Simulation summary

Task: estimate the r²SCAN+rVV10 result for Au1 Ni1 (#221).
Answer: average DOS within approximately ±0.2 eV of the Fermi level 1.204 states/eV per atom and avg. Fermi velocity vF 2.869 10⁵ m/s

Q: What does DFT-r2SCAN give for Ge4 Mg3 Pt4 (#71)?
A: The DOS at EF is 0.29 per eV per atom.

Q: What does DFT-r2SCAN give for MnPt8Zn2 (C2/m)?
A: The manganese electric field gradient (Vzz) is -0.95 ×10²¹ V/m², the Mn-site field-gradient asymmetry parameter is 0.92, the abs(CQ) for Mn is 7.59 MHz, the highest Mn NQR frequency is 2.03 MHz, the zinc electric field gradient (Vzz) is -2.32 ×10²¹ V/m² and the Zn-site field-gradient asymmetry parameter is 0.09.

Q: What does DFT-r2SCAN give for KEuW2O8 (C2/c)?
A: The avg. Bader charge (K) is 0.89 e, the avg. Bader charge (Eu) is 2.21 e, the avg. Bader charge (W) is 3.08 e and the avg. Bader charge (O) is -1.16 e.

Q: What does DFT-r2SCAN give for the (10-11) surface plane of C1 Hf1 N1 Zr1 (#160) (top layer Zr, then C)?
A: The work function is 3.09 eV.

Task: estimate the DFT-r2SCAN result for Cs3VO4 (Pnma).
Answer: avg. Bader charge (Cs) 0.85 e, avg. Bader charge (V) 2.20 e and avg. Bader charge (O) -1.19 e

Q: What does DFT-r2SCAN give for Heusler ScAg2In?
A: The indium 5p occupation number per atom is 2.9 and the EF-referenced center of mass of the occupied In 5p partial DOS is -2.77 eV.

Q: What does DFT-HSE06 give for ordered Cd0.2Zn0.8S (#160) (+5.4% [0001]/[11-20] shear strain)?
A: The average nearest-neighbor distance is 2.363 angstrom, the smallest first-neighbour distance of zinc is 2.344 angstrom and the maximum first-shell Zn–neighbour separation r_max is 2.389 angstrom.

Task: estimate the DFT-r2SCAN result for Bi1 C2 S1 Sc4 (#187).
Answer: volume per atom 17.1 Å³ per atom

Q: What does DFT-r2SCAN give for orthorhombic Ca3Mn2O7 (#36)?
A: The volume per atom is 11.0 Å³ per atom.
As measured, Ca3Mn2O7 (Cmc21) has a volume of 11.10 Å³/atom (298 K, diffraction).

Q: What does DFT-PBEsol give for F6 Ge1 Sr1 (#148) (remark: doubtful)?
A: The volume per atom is 16.8 Å³ per atom.

Task: estimate the r²SCAN+rVV10 result for Au1 F3 (#178).
Answer: distance between the nearest gold and fluorine atoms 1.90 angstrom